{"compound": "Pt₄Ca₂LiGe₃", "space_group": "P4̄m2", "method": "r2SCAN", "volume [Å³ per atom]": 18.3}
{"compound": "AlAgCl₃Br", "space_group": "P1", "method": "SevenNet-0+D3(BJ) (machine-learned potential)", "volume [Å³ per atom]": 27.6}
{"compound": "Eu₂AsI", "space_group": "R3̄m", "method": "r2SCAN+rVV10", "volume [Å³ per atom]": 32.3}
{"compound": "CuSb2", "space_group": "Pnnm", "method": "PBEsol", "volume [Å³ per atom]": 22.5}
{"compound": "C11b AlCr₂", "system": "(110) in-plane biaxial strain of -0.8%", "method": "MACE-MPA-0 (machine-learned potential)", "volume [Å³ per atom]": 12.7}
{"compound": "InZn₃Ti₄", "space_group": "P4/mmm", "method": "r2SCAN", "volume [Å³ per atom]": 16.4}
{"compound": "Pd₂TaTiSi₂", "space_group": "Amm2", "method": "PBEsol", "volume [Å³ per atom]": 14.9}
{"compound": "CrMgC₂O₆", "space_group": "C2/c", "method": "r2SCAN+U+rVV10", "volume [Å³ per atom]": 11.1}
{"compound": "HfSrTe₃", "space_group": "C2", "method": "r2SCAN+rVV10", "volume [Å³ per atom]": 36.2}
{"compound": "K2TiS3", "space_group": "C2/c", "method": "r2SCAN+rVV10", "volume [Å³ per atom]": 25.9}
{"compound": "Tl₆Se₂S", "space_group": "C2/m", "method": "r2SCAN+rVV10", "volume [Å³ per atom]": 30.2}
{"compound": "BiBrCl₂", "space_group": "Cm", "method": "r2SCAN+rVV10", "volume [Å³ per atom]": 32.6}
{"compound": "Ag₁₂PtNi", "space_group": "P1̄", "method": "EAM (force field)", "volume [Å³ per atom]": 16.4}
{"compound": "IrMgSr₂O₆", "space_group": "I4/m", "method": "r2SCAN", "volume [Å³ per atom]": 12.2}
{"compound": "Sn₃Y", "space_group": "Cmcm", "system": "pressurized to 2 GPa", "method": "HISS", "volume [Å³ per atom]": 25.6}
{"compound": "BeSe₂", "space_group": "Pnnm", "system": "pressurized to 2 GPa", "method": "PET-MAD-S 1.6 (machine-learned potential)", "volume [Å³ per atom]": 17.3}
{"compound": "Zr4Mo2Sn3C3", "space_group": "C2/c", "method": "r2SCAN", "volume [Å³ per atom]": 16.7}
{"compound": "BiGaZr₅", "space_group": "P6̄", "system": "spin polarization neglected", "method": "r2SCAN", "volume [Å³ per atom]": 22.5}
{"compound": "C₉H₈S₃", "space_group": "P2₁2₁2₁", "method": "r2SCAN+rVV10", "volume [Å³ per atom]": 11.2}
{"compound": "Ba2Pd4InBi3", "space_group": "P-4m2", "method": "r2SCAN+rVV10", "volume [Å³ per atom]": 25.5}
{"compound": "HgSnSrO₂I₂", "space_group": "Cm", "method": "PBEsol", "volume [Å³ per atom]": 24.7}
{"compound": "PtIr₂La₆", "space_group": "P3̄1m", "method": "r2SCAN", "volume [Å³ per atom]": 33.9}
{"compound": "Pa₂BiAcO₈", "space_group": "Pmmm", "method": "r2SCAN", "volume [Å³ per atom]": 14.2}
{"compound": "TcKRbBr₆", "space_group": "P3̄1c", "method": "r2SCAN+rVV10", "volume [Å³ per atom]": 36.2}
{"compound": "Cu2Fe2Ge4O13", "space_group": "P21/m", "method": "r2SCAN+U", "volume [Å³ per atom]": 12.0, "measured": "volume 11.75 Å³/atom (170 K, diffraction)"}
{"compound": "alpha-BaZn2As2", "space_group": "Pnma", "method": "RPBE", "volume [Å³ per atom]": 24.7, "measured": "volume 23.19 Å³/atom (diffraction)"}
{"compound": "AgCu₅Si", "space_group": "P4/mmm", "method": "optB88-vdW", "volume [Å³ per atom]": 13.8}
{"compound": "Ni₃PtFe₂Re₄", "space_group": "P4mm", "method": "PET-OMat-S (machine-learned potential)", "volume [Å³ per atom]": 13.1}
{"compound": "HfV3Ru4", "space_group": "P4/mmm", "method": "HSEsol", "remark": "doubtful", "volume [Å³ per atom]": 14.0}
{"compound": "Au6ZnSn2", "space_group": "Cmmm", "method": "r2SCAN", "volume [Å³ per atom]": 20.0}
{"compound": "Sm₃La", "space_group": "P6₃/mmc", "method": "r2SCAN", "volume [Å³ per atom]": 35.9}
{"compound": "V₂Ba₂O₇", "space_group": "P1̄", "method": "HSE06", "volume [Å³ per atom]": 16.7}